- Sc5MgNi6 (space group Immm): r²SCAN N_3d(EF) of Sc in states/(eV·Sc atom) 0.53, N_3d(EF) of Ni in states/(eV·Ni atom) 0.43
- Sr4Al6CrO16 (space group I-4m2): r²SCAN me* (DOS) 6.5 m_e, effective density of states in the conduction band at 300 K 4.1e+20 per cm³, E_CB2 − E_CB1 0.12 eV, mh 2.0 m_e, hole density-of-states effective mass 1.8 m_e, effective density of states in the valence band at 300 K 6.3e+19 per cm³
- La2CuZn (space group Fm-3m): r²SCAN wavelength of the reflectance dip 660 nm, reflectance at the dip 54 %
- Fm-3m Rh(111) covered by C2/c Y2SiO5(11-1): r2SCAN+rVV10 (remark: an idealized interface; this method failed its lab check) clamped-ion interfacial 1/C 0.7 m²/F, ΔEOT (frozen ions) 0.2 Å
- Ag7SnSe6 (space group R3): r²SCAN E_form -0.13 eV atom⁻¹
- Pb4HgSTe4 (space group R3m): PBEsol electron effective mass 0.46 m_e
- MnPd8Zn2 (space group C2/m): r²SCAN DOS at the Fermi level 0.47 per eV per atom
- LaRhSbO (space group P4/nmm): r²SCAN wavelength of the reflectance dip 460 nm, reflectance at the dip 33 %
- NaCrTi2O6 (space group C2/c): r2SCAN+U net spin moment 0.00 μB/atom
- Mg4Cu (space group I4/m): r²SCAN absolute value of the nuclear quadrupole coupling constant of copper 3.57 MHz, highest NQR transition frequency for Cu 1.79 MHz
- CaZn2BiSb (space group P3m1): r2SCAN+rVV10 shear modulus 13.8 GPa, E 37.8 GPa, Poisson's coefficient ν 0.37, mass density 6.41 g cm⁻³, bulk modulus (K) 48.3 GPa, elastic anisotropy index Aᵁ 7.0
- PbGe3Te4 (space group R3m): r2SCAN+rVV10 E_form -0.11 eV atom⁻¹
- HoTe2O5Cl (space group P-1): r2SCAN+rVV10 (remark: 4f levels left out) energy above hull (E_hull) 0.0 meV/atom, mass density 6.11 g cm⁻³, energy of formation including the spin-orbit interaction -2.006 eV atom⁻¹
- C9H9Br3 (space group P-1): r2SCAN+rVV10 shear modulus 5.5 GPa, E 14.3 GPa, Poisson's coefficient ν 0.31, mass density 2.45 g cm⁻³, bulk modulus (K) 12.2 GPa, elastic anisotropy index Aᵁ 8.0
- ordered Mg0.2Zn0.8Te (space group I-4), temperature: 300: r2SCAN+rVV10 c-axis phonon thermal conductivity κph at T = 300 K (Boltzmann transport equation, r²SCAN meta-GGA) 14.03 W/(m·K)
- Zr2Pt2GaBi (space group I-42d), evaluated at temperature T = 600 K: r²SCAN ω at 50% κph accumulation 43 cm^-1, ω at 90% κph accumulation 92 cm^-1
- Fe2Mo (space group P6_3/mmc), biaxially strained by -0.75% in the (11-20) plane: MS2 computed band gap 0.00 eV
- InAl3N3As (space group Pm), germanium replacing arsenic (Ge_As), sublattice concentration 1/4: r²SCAN a 5.418 Å, b lattice parameter 3.246 Å, c lattice constant 6.385 Å, doped-site bond distance d_avg, averaged over the 4 nearest neighbours 2.497 Å, volume change per atom -0.178 %
- Li2ZrTiRh2Sn2 (space group P-4m2): r2SCAN shifted to the HSE06 gap refractive index extrapolated to infinite wavelength 4.13, high-frequency dielectric constant 17.0, n at 589 nm 6.70, double refraction at long wavelengths 0.011, Δn at 589 nm 0.187, direct absorption onset at α = 1 μm⁻¹ 1.94 eV
- P63/mmc PtSb(10-10) on I4/mcm KN3(112): r2SCAN+rVV10 smallest cross-interface atomic separation 3.40 Å, interface dipole 0.32 eV
- ScBN2 (space group R3m): r²SCAN (remark: without LO-TO splitting) ω_max(Γ) 1123 cm^-1
- nickel titanate (space group P1): r2SCAN+U electron effective mass along a direction 7° from [001] 11 m_e, conduction-band effective mass at 23° from [1−10] 19 m_e, conduction-band effective mass at 17° from [110] 36 m_e
- Hf2Ni (space group I4/mcm): r2SCAN, at 300 K with vibrations equilibrium volume at 300 K (r2SCAN + phonons) 17.89 Å³ per atom [experimental value: volume = 17.95 Å³/atom (diffraction)]
- Ca2Ir4GeP3 (space group P-4m2): r²SCAN minimum iridium–phosphorus bond distance d_min 2.31 Å, minimum iridium–germanium bond distance d_min 2.41 Å, minimum calcium–iridium bond distance d_min 3.11 Å